Computed values

| crystal | symmetry | theory | lattice parameter along the a axis [Å] | lab value |
|---|---|---|---|---|
| LiCoC4O4 | P-43m | HSE06 hybrid DFT | 5.576 | a = 5.542 Å (crystal structure determination) |